| formula | space group | system | theory | remark | result | experimental value |
|---|---|---|---|---|---|---|
| Mn3Ni2Rh | P-3m1, trigonal | - | r2SCAN | - | average volume per atom 13.0 Å³ per atom | - |
| InSbSe2 | R-3m, rhombohedral | - | HSE06 + SOC | - | intrinsic conductivity normalised by the relaxation time τ at room temperature 14 ×10¹⁸ per Ω m s; intrinsic conductivity normalised by the relaxation time τ at 600 K 23 ×10¹⁸ per Ω m s; intrinsic conductivity normalised by the relaxation time τ at 900 K 37 ×10¹⁸ per Ω m s | - |
| Sr2MgTeO6 | C2/m, monoclinic | Te vacancy | r²SCAN with HSE06 band edges | - | unpaired electron count at charge -5 1; unpaired electron count at charge -6 0.00 | - |
| SrAgAlF6 | P-31c, trigonal | free carriers (electrons) | r²SCAN + SOC | - | maximum power factor divided by relaxation time at room temperature 3.1 ×10¹⁰ W/(m K² s); maximum power factor divided by relaxation time at 900 K 17 ×10¹⁰ W/(m K² s) | - |
| AgTiSnS4 | Imma | - | r2SCAN | has imaginary modes; may be too low, without LO-TO splitting | high-frequency edge of the phonon DOS 359 cm⁻¹ | - |
| CsCaIrCl6 | P312 | - | r²SCAN+rVV10 | - | main component Vzz of the EFG tensor at Cs -7.83 ×10²¹ V/m²; asymmetry parameter of the electric field gradient at Cs 0.00; magnitude of CQ(Cs) 0.649 MHz; max. NQR freq. (Cs) 0.139 MHz; main component Vzz of the EFG tensor at Ca 1.41 ×10²¹ V/m²; asymmetry parameter of the electric field gradient at Ca 0.00 | - |
| NiAlSn | F-43m, cubic | - | r2SCAN | - | N(EF) 0.32 per eV per atom | - |
| RbHgSb | P6_3/mmc, hexagonal | - | the relaxation of a second structure type (r²SCAN+rVV10) | - | calculated Eg^KS(half-Heusler) − Eg^KS(initial phase) 0.00 eV; relative change in volume on going to the half-Heusler phase -5.5 % | - |
| Bi3Mn4O12(NO3) | P312, trigonal | - | r²SCAN+U+rVV10 | - | VB1–VB2 splitting in the spin channel of the VBM 0.45 eV | - |
| RbSb2F7 | P2_1/c, monoclinic | - | r²SCAN+rVV10 | - | average on-site force constant of Rb 44 N/m; average on-site force constant of Sb 321 N/m; average on-site force constant of F 105 N/m | - |
| TiAsTe | Immm, orthorhombic | - | r²SCAN + SOC | The undoped crystal's own electrons and holes change the coefficient by 10 μV/K or more up to 10²¹ per cm³ at 300 K, up to 10²¹ at 600 K and up to 10²¹ at 900 K, and the second set's often at heavier doping and lower temperature too. Those values, of which some even have their sign reversed, hang on the overlap, and on giving electrons and holes the same relaxation time. r2SCAN can close a real gap. HSE06 gives these bands no gap | intrinsic conductivity normalised by the relaxation time τ at room temperature 40 ×10¹⁸ per Ω m s; intrinsic conductivity normalised by the relaxation time τ at 600 K 44 ×10¹⁸ per Ω m s; intrinsic conductivity normalised by the relaxation time τ at 900 K 52 ×10¹⁸ per Ω m s | - |
| CrB-type YCo | Cmcm | - | r2SCAN | - | ωp 1.95 eV; root-mean-square Fermi velocity 3.50 ×10⁵ m/s; product of resistivity and mean free path 48.7 ×10⁻¹⁶ Ω m²; min. plasma freq. 1.54 eV; maximum plasma energy ħω_p 2.23 eV; resistivity–mean free path product along the best axis 38.5 ×10⁻¹⁶ Ω m² | - |
| BaScTe2F | P4/mmm, tetragonal | - | TASK | - | electron effective mass 0.35 m_e | - |
| Mg6MnRh5 | Cmmm, orthorhombic | - | r2SCAN | - | ωp 4.07 eV; root-mean-square Fermi velocity 5.33 ×10⁵ m/s; product of resistivity and mean free path 16.9 ×10⁻¹⁶ Ω m²; min. plasma freq. 3.78 eV; maximum plasma energy ħω_p 4.56 eV; resistivity–mean free path product along the best axis 13.4 ×10⁻¹⁶ Ω m² | - |
| Mg3Hg | P63/mmc | - | r2SCAN | - | N(EF) 0.26 per eV per atom | - |
| enargite-type Cu3PSe4 | - | - | r2SCAN | - | conduction-band effective mass along a 0.11 m_e; effective mass of electrons along the crystallographic b axis 0.13 m_e; effective electron mass in the c direction 0.16 m_e | - |
| cubic ScN | - | N vacancy, defect formation energy minimized over growth conditions | r²SCAN with HSE06 band edges | further charges may be stable; Its formation energy is below zero at every Fermi level, so either the crystal takes up this defect in bulk, or a competing phase that would limit it isn't listed | formation energy at the VBM for charge state +2 -2.32 eV | - |
| Y2IrAuGa4 | Amm2, orthorhombic | - | r2SCAN | - | mean Bader effective charge QB of Y 1.71 e; mean Bader effective charge QB of Ir -1.69 e; mean Bader effective charge QB of Au -1.48 e; mean Bader effective charge QB of Ga -0.06 e | - |
| MnNiRuAl | F-43m, cubic | - | r2SCAN | - | magnetization M 1.02 μ_B/atom | - |
| Cs2TaOBrF4 | I4mm, tetragonal | - | HSE06+BSE | - | ground-state direct-exciton binding energy 2.469 eV; energy of the first bright exciton 4.305 eV; n at 589 nm including e–h interaction 1.629 | - |
| Ru2B3 | P6_3/mmc, hexagonal | Zr-on-Ru substitution, substitution level 1/16 | r2SCAN | - | unit-cell parameter a 2.915 Å; unit cell dimension c 12.99 Å; mean dopant–neighbour distance over the 7 closest atoms 2.320 Å; change in average atomic volume 1.942 % | - |
| CaTi2F10 | C2, monoclinic | (001) face, outermost layer half a layer of F, subsurface F and TiF | r2SCAN | - | displacement of surface fluorine atoms away from the middle of the slab 0.03 Å | - |
| Ca4InGa2 | R-3m, rhombohedral | - | r2SCAN | - | interband contribution to ε2 at 3 eV 6.5; interband contribution to ε2 at 5 eV 4.2 | - |
| ZrNiAuAl | P-6m2 | - | r2SCAN | - | main component Vzz of the EFG tensor at Ni 1.54 ×10²¹ V/m²; asymmetry parameter of the electric field gradient at Ni 0.00; magnitude of CQ(Ni) 6.02 MHz; max. NQR freq. (Ni) 3.01 MHz; main component Vzz of the EFG tensor at Al 3.91 ×10²¹ V/m²; asymmetry parameter of the electric field gradient at Al 0.00 | - |
| Sr2AuZn3Sn4 | P-4m2, tetragonal | - | r2SCAN | - | interband contribution to ε2 at 0.5 eV 76; interband contribution to ε2 at 0.75 eV 31; interband contribution to ε2 at 1 eV 19; interband contribution to ε2 at 1.25 eV 13; interband contribution to ε2 at 1.5 eV 13; interband contribution to ε2 at 2 eV 23 | - |
| C13H18N4S | P-1, triclinic | - | r²SCAN+rVV10 | - | DOS effective mass md* of the conduction band 16 m_e; NC (300 K) 1.6e+21 cm⁻³; energy offset of the second conduction band from the first 0.00 eV; hole effective mass 22 m_e; hole DOS mass mdh 15 m_e; effective valence band density of states (300 K) 1.5e+21 cm⁻³ | - |
| PtHg | P4/mmm, tetragonal | - | r2SCAN | - | average volume per atom 17.6 Å³ per atom | volume = 16.88 Å³/atom (diffraction) |
| TiN(001) on a LiCl(110) substrate | - | - | r²SCAN+rVV10 | this method failed a lab check: a work of adhesion's change between two substrates | reversible work per unit area to separate the interface into two free surfaces 0.58 J m-2; work of adhesion (capped at twice the metal surface energy) 0.58 J m-2; contact angle 132 deg | - |
| ZrV8W3 | P3m1, trigonal | - | r2SCAN | - | unscreened free-electron (Drude) plasma energy 3.01 eV; minimum unscreened ħω_p over polarizations 2.03 eV; lowest plasmon energy 21.34 eV; fraction of incident sunlight absorbed by an opaque specimen 38 %; luminous transmittance of a 10 nm thick film 12 %; hyperbolic window width 0.00 eV | - |
| C4H9NSe3 | P2_12_12_1, orthorhombic | - | HSE06+D3 | - | electron effective mass 1.55 m_e | - |
| NaTi4O8 | P-1, triclinic | - | r²SCAN+U | - | convex hull distance ΔE_hull 0.0 meV/atom; crystallographic density Dx 3.87 g/cm^3 | - |
| Sr2RhSi | Amm2, orthorhombic | - | r2SCAN | - | absorption cross section per unit volume of a small sphere in water from 400 to 700 nm 23 μm²/μm³; absorption cross section per unit volume of a small sphere in water from 700 to 1350 nm 5.3 μm²/μm³ | - |